First-principles data

pyrite-type SiO₂ was studied in HSE06, where its calculated direct band gap equals 6.643 eV. In the lab, SiO2 (P42/mnm) shows an optical gap of 8.75 eV (single crystal, 290 K, optical absorption threshold).
Within B1WC, SrBi₂S₄ in R3m is found to have a calculated direct band gap of 0.246 eV.
Within GLLB-SC, CaSnF₆ in P312 (at p = 16 GPa) is found to have a calculated direct band gap of 10.19 eV.
Within vdW-DF-cx, AlB₅N₆ in P3m1 is found to have a calculated direct band gap of 4.747 eV.
Within WC, BaSr2O3 in Immm is found to have a calculated direct band gap of 2.358 eV.
Within optB88-vdW, MgV₂S₄ in Pnnm (constrained to the MgNb₂S₄ lattice) is found to have a calculated direct band gap of 0.611 eV.
Within HISS+SOC, InAlAsSb in Pmm2 (+2.4% [010] uniaxial strain, lateral dimensions fixed) is found to have a calculated direct band gap of 0.932 eV, a strain energy of 5.601 meV per atom and an applied uniaxial stress (σ > 0 for tension) of 2.611 GPa.
chalcopyrite MgSiAs₂ in I-42d was studied in DD-RSH-CAM, where its calculated direct band gap equals 1.860 eV. Experimentally, it has a band gap of 1.83 eV.
Within r2SCAN, BP in P6₃/mmc is found to have a calculated direct band gap of 1.052 eV. As measured, BP (F-43m) has a smallest direct gap of 4.25 eV (film, photo- and electroreflectance).
Within PBE0, NbAs2 in C2/m (+1.2% biaxial strain in the (001) plane) (remark: doubtful) is found to have a calculated direct band gap of 0.673 eV.
In₆WO₁₂ in R-3 (uniaxial strain ε = +1.2% along [0001]) was studied in TPSS, where its calculated direct band gap equals 2.074 eV.
ordered SnS₁.₅Se₀.₅ in P3m1 was studied in r²SCAN+rVV10, where its calculated direct band gap equals 1.441 eV.